Calculated properties

r2SCAN gives BiWSbO6 [Pca21] a shear modulus of elasticity of 46 GPa and an elastic modulus (E) of 107 GPa.

B3PW91 gives monoclinic MgSiSe3 [No. 15] a calculated lowest direct bandgap of 2.825 eV.

r²SCAN+U predicts that a (1 1 0)-oriented monoclinic CuNiO2 surface [No. 12] (outermost layer O, subsurface CuNi, from the bulk band edges) has a surface EA of 5.50 eV.

r²SCAN+U gives orthorhombic dicalcium cuprate [No. 71] a volume of 12.4 A^3/atom. When it is measured, the volume is 12.56 Å³/atom (diffraction).

r²SCAN+U gives cubic BaCu3Ti4O12 [No. 204] a formation enthalpy of -2.52 eV/atom.

r²SCAN+U gives orthorhombic NH4FeMo2O8 [No. 62] a mean N Bader volume of 14.6 Å^3, a mean H Bader volume of 2.6 Å^3, a mean Fe Bader volume of 7.5 Å^3, a mean Mo Bader volume of 10.8 Å^3 and a mean O Bader volume of 16.0 Å^3.

r²SCAN+SOC gives orthorhombic MgTa2S4 [No. 44] (remark: The undoped crystal's own electrons and holes change the coefficient by 10 μV/K or more up to 10¹⁸ per cm³ at 300 K, up to 10¹⁹ at 600 K and up to 10²⁰ at 900 K, and the second set's often at heavier doping and lower temperature too. Those values, of which some even have their sign reversed, hang on the gap, and on giving electrons and holes the same relaxation time. r2SCAN usually makes a gap too narrow. HSE06 gives these bands a gap of 0.48 eV) a ratio of electrical conductivity to relaxation time at 300 K without doping of 0.016 ×10¹⁸ per Ω m s, a ratio of electrical conductivity to relaxation time at 600 K without doping of 0.52 ×10¹⁸ per Ω m s and a ratio of electrical conductivity to relaxation time at 900 K without doping of 2.2 ×10¹⁸ per Ω m s.

r²SCAN+rVV10 predicts that orthorhombic PdAsS [No. 60] has an energy above the convex hull of 50 meV per atom, an E_coh of 3.90 eV/atom and a ρ of 6.00 g/cm3.

r²SCAN+rVV10 with HSE06 band edges predicts that Fm-3m CsF(100) on R-3m RbSmS2(0001) (remark: 4f levels left out) has a valence-band offset (CsF minus RbSmS2) of -3.03 eV and a conduction-band offset (CsF minus RbSmS2) of 1.23 eV.

HSE06 predicts that trigonal Cs3Li2UCl9 [No. 164] has a calculated band-gap energy of 3.22 eV.

HSE06 predicts that K9SrMo5ReO24 [P1] has a calculated minimum direct band gap of 4.96 eV, a ρ of 3.02 g/cm3 and a formation energy with respect to competing phases of 12 meV per atom.

r²SCAN+rVV10 predicts that rhombohedral La2GeTe [No. 166] has a principal EFG component Vzz at the La site of 0.33 ×10²¹ V/m², an asymmetry parameter of the electric field gradient at La of 0.00, a La NQCC (absolute value) of 1.65 MHz, a highest La NQR frequency of 0.354 MHz, a principal EFG component Vzz at the Ge site of 1.16 ×10²¹ V/m² and an asymmetry parameter of the electric field gradient at Ge of 0.00.

PBEsol gives orthorhombic Ti3Ge4Si2 [No. 21] a volume of 14.9 A^3/atom.

r2SCAN predicts that rhombohedral HfAu4Zn2 [No. 166] has a total DOS at the Fermi energy calculated with SOC of 0.40 per eV per atom.

r²SCAN+rVV10 with HSE06 band edges gives monolayer α-In2Se3 (tetrahedral In down) on Al(111) (remark: this method failed a lab check: a barrier's change between two contacts, against spectra) a Schottky barrier to the conduction band of 0.211 eV and a Schottky barrier to the valence band of 1.33 eV.

r2SCAN predicts that hexagonal Pd2InSb [No. 187] has a total DOS at the Fermi energy calculated with SOC of 0.47 per eV per atom.

r²SCAN+SOC predicts that CoRuZnGa [I-4m2] has a Co orbital magnetic moment (spin quantization axis along c) of 0.063 μB, a Ru orbital magnetic moment (spin quantization axis along c) of 0.000 μB, a Co orbital magnetic moment (spin quantization axis along a) of 0.067 μB and a Ru orbital magnetic moment (spin quantization axis along a) of -0.010 μB.

r2SCAN predicts that cubic molybdenum dihydride [No. 225] has a r2SCAN electron-phonon resistivity at 300 K in the lowest-resistivity direction of 22.08 μΩ·cm, a ρ_max/ρ_min over crystal directions in r2SCAN of 1.00, a Ziman resistivity ρe-ph at T = 77 K (r²SCAN) of 3.65 μΩ·cm, a r2SCAN phonon-limited TCR at 300 K of 0.367 % per K, an electron transport lifetime τtr at 300 K (Drude model, r2SCAN) of 4.1 fs and an intraband plasma energy at the r2SCAN level of 7.36 eV.

HISS gives hexagonal iron germanide (+1.5% biaxial strain in the (10-10) plane) a net spin moment of 1.35 Bohr magnetons per atom. Experimentally, unstrained FeGe (cubic B20, P213) has a saturation moment per atom of 0.5 μB.

dielectric-dependent PBE0 gives the a-SiO1.22N0.52/SiGe interface (remark: a learned potential made the glass; this method failed its lab check) a calculated band-gap energy of the gate insulator of 6.575 eV.

HSE06 predicts that H_i in monoclinic SiSeS [No. 14] has an E(1+/1-) - E_VBM of 2.00 eV and an E_CBM - E(1+/1-) of 1.69 eV.

r2SCAN gives Cu6NbVTe8 [P-4m2] an orientationally averaged effective hole mass (harmonic average) of 0.428 m0.

r²SCAN+rVV10 gives C22H22N6O4 [P-1] an average electron effective mass of 8.00 m0.

r²SCAN+rVV10 predicts that C13H20ClGaN2O2 [P-1] has an average electron effective mass of 8.80 m0.